compound, space group, system, method, remark, result, measured
VBaS₃, #62, -, r2SCAN shifted to the HSE06 gap, -, RI (long-wavelength limit) 2.63; electronic dielectric constant 6.91; index of refraction at 589 nm 3.37; optical birefringence (λ → ∞) 0.266; optical birefringence at 589 nm 0.794; lowest photon energy with direct absorption coefficient α_dir ≥ 1 μm⁻¹ 2.04 eV, -
WTl₂KF₆, #14, -, r2SCAN+U, -, E above hull 16 meV/atom; density 6.65 g/cm3, -
Bi₃YS₆, #11, -, r2SCAN+rVV10, without LO-TO splitting, maximum zone-center phonon frequency (no LO-TO splitting) 318 cm-1, -
CaI2 on SiH, -, -, r2SCAN+rVV10 with HSE06 band edges, this method failed a lab check: barrier for holes, valence band lineup (SiH measured from CaI₂) 1.52 eV, -
AlB2-type MnB₂, #191, -, DFT-PBEsol, -, volume 7.4 A^3/atom, volume 7.92 Å³/atom (diffraction)
Cu₁₂BaSi₆, #166, -, DFT-r2SCAN, -, Bader partial charge averaged over Ba sites 1.30 e; Bader partial charge averaged over Cu sites -0.08 e; Bader partial charge averaged over Si sites -0.06 e, -
In₉Sc₂Y, #123, -, DFT-r2SCAN, -, free-carrier plasma energy without interband screening 5.77 eV; lowest bulk plasmon energy 12.19 eV; localized surface plasmon resonance quality factor −ε1/ε2 at 633 nm 0.60; opaque-surface solar absorptance α_sol 30 %; visible transmittance T_vis at a film thickness of 10 nm 18 %; width of the energy range where the principal components of Re ε differ in sign 0.00 eV, -
Ru₆Sc₅La, #71, -, DFT-r2SCAN, "metallic, and in good metals electrons carry most of the heat", B/G 2.34; P-wave velocity VP 5.29 km s⁻¹; shear wave velocity 2.76 km s⁻¹; average sound velocity 3.09 km s⁻¹; Debye temperature (ΘD) 358 K; theoretical minimum κL 0.91 W/m-K, -
TiZrO₄, #1, electrons in the conduction band, HSE06 + SOC, "The electrons are so heavy that they may hop rather than move in bands, which the calculation assumes", Seebeck coefficient α for a doping density of 1e+18/cm³ at 600 K -770 μV K⁻¹; Seebeck coefficient α for a doping density of 1e+19/cm³ at 600 K -571 μV K⁻¹; Seebeck coefficient α for a doping density of 1e+20/cm³ at 600 K -372 μV K⁻¹; Seebeck coefficient α for a doping density of 1e+21/cm³ at 600 K -172 μV K⁻¹, -
β-SnF₂, #19, p-type carriers, HSE06 + SOC, -, (PF/τ)_max (300 K) 4.6 ×10¹⁰ W/(m K² s); (PF/τ)_max (600 K) 13 ×10¹⁰ W/(m K² s); (PF/τ)_max (900 K) 22 ×10¹⁰ W/(m K² s), -
Si₃GeS₆Se₂, #1, -, r2SCAN+D3(BJ), -, mean nearest-neighbour (NN) distance of germanium for a coordination number of 4 2.255 Å, -
NaCaNi4In4, P-1, -, PET-OMat-S (machine-learned potential), -, polycrystalline transverse sound velocity 1.882 km s⁻¹; θD^el 230.0 K, -
NbS3-I, P-1, "neutral S vacancy, site 2i at 0.02 0.62 0.81, S-rich", r2SCAN+rVV10, -, energy of formation 0.85 eV, -
Al₉NiCa, #194, "(10-10) surface, half a plane of Ca termination above Al", DFT-r2SCAN, -, change in distance of the outermost Ca atoms from the slab midplane on relaxation -0.46 Å, -
wurtzite BP, -, -, DFT-r2SCAN, -, highest phonon frequency at q = 0 for the cell used in the calculation 815.8 cm-1, -
Zr₂La₂O₇, #12, -, DFT-PBEsol, -, average electron effective mass 0.54 m₀, -
γ-Y₂Si₂O₇, -, temperature: 300 K, DFT-r2SCAN, -, phonon thermal conductivity along the a axis 5.5 W/m-K; phonon thermal conductivity along b 5.7 W/m-K; lattice part of the thermal conductivity along c 6.2 W/m-K, "Y2Si2O7 (C2/m): thermal conductivity 6.5 W/(m K) (polycrystal, 295 K, TDTR on single grains), thermal conductivity 5.4 W/(m K) (295 K)"
Au₂Sr₄BaO₈, #139, oxygen-site fluorine (F_O), r2SCAN with HSE06 band edges, -, (+/-) defect level above the top of the valence band 1.73 eV; (+/-) defect level below the bottom of the conduction band 1.29 eV, -
Ca2Hf7O16, R-3, pH: 7, "a Pourbaix diagram (r2SCAN, with tabulated energies of ions and oxides)", -, "ΔG_pbx (pH 7, 1.23 V) 0.09 eV atom⁻¹; fraction of atoms, not counting oxygen and hydrogen, that pass into solution or the gas phase at pH 7 and a potential of 1.23 V 22 %; V(O-containing solid products)/V(parent) at pH 7, E = 1.23 V 0.8", -
Ga₂Ag₆Ca, #123, -, DFT-r2SCAN, -, density 8.03 g/cm3; decomposition energy (negative if stable) 35 meV/atom; cohesive energy per atom 2.94 eV atom⁻¹; electronic DOS g(EF) 0.33 per eV per atom, -
InBiBa₂S₅, #36, "barium-site potassium (K_Ba), Wyckoff site 4a, x = 0, y = 0.13, z = 0.37", r2SCAN+rVV10 with HSE06 band edges, further charges may be stable, (+/-) defect level above the top of the valence band 0.25 eV; (+/-) defect level below the bottom of the conduction band 2.02 eV, -
CuSiSO2, Pmc21, at 4 GPa, r2SCAN+D3(BJ), -, minimum optical phonon frequency ω_min at the Γ point (imaginary modes negative) 75.32 cm-1, -
(H₃O)Br·H₂O, #14, -, r2SCAN+rVV10, -, B/G 2.38; P-wave velocity VP 3.40 km s⁻¹; shear wave velocity 1.76 km s⁻¹; average sound velocity 1.97 km s⁻¹; Debye temperature (ΘD) 267 K; theoretical minimum κL 0.80 W/m-K, -
L12 Pt₃Cr, #221, +2.25% equibiaxial strain in (110), r2SCAN+SOC, -, mean density of states in a window of roughly ±0.2 eV centred on EF 1.232 states/eV per atom; largest local spin magnetic moment μ_spin 3.287 μB; maximum on-site orbital magnetic moment (absolute value) 0.150 μB, "unstrained Pt3Cr (Pm-3m): ordered moment 2.88 μB (for Cr, polarized neutron diffraction)"